Calculated properties

β-GaN, [110], [001] shear strain component = +4.5% | r2SCAN | lowest optical phonon at the zone centre (negative if imaginary) 530.7 cm⁻¹ | mean electronic relative permittivity 5.534 | long-wavelength refractive index (mean over directions) 2.353; vs measured: unstrained GaN (cubic, F-43m): refractive index = 2.398 (at 589 nm); unstrained GaN (zinc blende, F-43m): electronic permittivity = 5.35 (single crystal, 300 K)
Ba4BiPO [I4mm] | r2SCAN+rVV10 shifted to the HSE06 gap | calculated onset above band gap 0.03 eV | onset of direct absorption at 10 per μm 2.19 eV | direct absorption at 589 nm 7.6 per μm | efficiency of an ideal solar cell 0.5 μm thick by direct absorption 31.6 %
rhombohedral Bi4Ti3O12 [#148] | r2SCAN | volume 12.1 Å³/atom; vs measured: Bi4Ti3O12 (Fmmm): volume = 12.97 Å³/atom (diffraction)
Ag3MnF8 [C222] | r2SCAN | mean spins with what they induce (Mn) 2 μB
monoclinic BiVO4(010)/SiO2(001) (P41212) stack | r2SCAN+rVV10 | shortest distance across 1.65 Å | interface dipole -1.57 eV
MgO, sulfur replacing oxygen (S_O) | r2SCAN with HSE06 band edges (remark: further charges may be stable) | unpaired electrons (charge +1) 1 | unpaired electrons (charge 0) 0.00
hexagonal Ba2SrAg6 [#191] | r2SCAN | mean Bader charge (Ba) 1.27 e | mean Bader charge (Sr) 1.41 e | mean Bader charge (Ag) -0.66 e
tetragonal HfTiFe2Rh2Al2 [#115] | r2SCAN | mean Bader charge (Hf) 1.56 e | mean Bader charge (Ti) 1.46 e | mean Bader charge (Fe) -0.94 e | mean Bader charge (Rh) -2.26 e | mean Bader charge (Al) 1.70 e